Computed values

tetragonal Sr2InBi4 in I4/mmm by r2SCAN+rVV10 -> mean atomic volume 34 Å3/atom
tetragonal La8AgAuAl2 in I4/mmm by HSE -> mean atomic volume 31 Å3/atom
orthorhombic ZrGeTe3Se in Cmc2_1 by r2SCAN+rVV10 -> mean atomic volume 29 Å3/atom
tetragonal LiAl5S8 in I-4m2 by r²SCAN -> mean atomic volume 22 Å3/atom
cubic BaSrAuP in F-43m by DFT-LDA -> mean atomic volume 27 Å3/atom
Sc2S3 in R-3c, +1.6% biaxial strain in the (11-20) plane by MACE-MPA-0 (machine-learned potential) -> mean atomic volume 22 Å3/atom
tetragonal AgNi2Ga in P4/mmm by DFT-LDA -> mean atomic volume 12 Å3/atom
monoclinic Sr2(SO3)(SO4) in Cm by r²SCAN -> mean atomic volume 15 Å3/atom
Mo2PtN in P63/mmc by r²SCAN -> mean atomic volume 13 Å3/atom
trigonal MnNi3Zn2 in P-3m1 by r²SCAN -> mean atomic volume 12 Å3/atom
tetragonal CaPd2As2 in P4/mmm by r²SCAN -> mean atomic volume 19 Å3/atom
monoclinic Al2WO6 in P2_1/c, spin polarization neglected by r²SCAN -> mean atomic volume 10 Å3/atom
tetragonal potassium perrhenate in I4_1/a by r²SCAN -> mean atomic volume 17 Å3/atom [experiment: volume 16.92 Å³/atom (diffraction)]
hexagonal LiZrPd2 in P6_3/mmc by GGA-PBEsol -> mean atomic volume 16 Å3/atom
tetragonal Sc2IrPd in P4/mmm by r²SCAN -> mean atomic volume 17 Å3/atom
Y3ScGa2Se6 in Cm, +1.6% biaxial strain in the (100) plane by r²SCAN -> mean atomic volume 25 Å3/atom
orthorhombic C8H6N2O4 in C222_1 by r2SCAN+rVV10 -> mean atomic volume 9 Å3/atom [experiment: volume 9.83 Å³/atom (294 K, diffraction)]
monoclinic C3H9Al3NO14P3 in Cc by r2SCAN+rVV10 -> mean atomic volume 10 Å3/atom [experiment: volume 10.52 Å³/atom (diffraction)]
monoclinic Sr2Ni2Ga3 in C2/m by r²SCAN -> mean atomic volume 20 Å3/atom
CsScS2 in P63/mmc, -3% uniaxial strain along [1-100] by rVV10 -> mean atomic volume 26 Å3/atom
rhombohedral NbMoS4 in R3m, (2,2) superlattice by r2SCAN+rVV10 -> mean atomic volume 19 Å3/atom
tetragonal CaMg6Zr in P4/mmm by r²SCAN -> mean atomic volume 24 Å3/atom
rhombohedral tetraindium tritelluride in R-3m by PET-OMAD-S (machine-learned potential) -> mean atomic volume 29 Å3/atom [experiment: In4Te3 (Pnnm): volume 31.62 Å³/atom (diffraction)]
cubic molybdenum dinitride in Fd-3m by mBEEF -> mean atomic volume 25 Å3/atom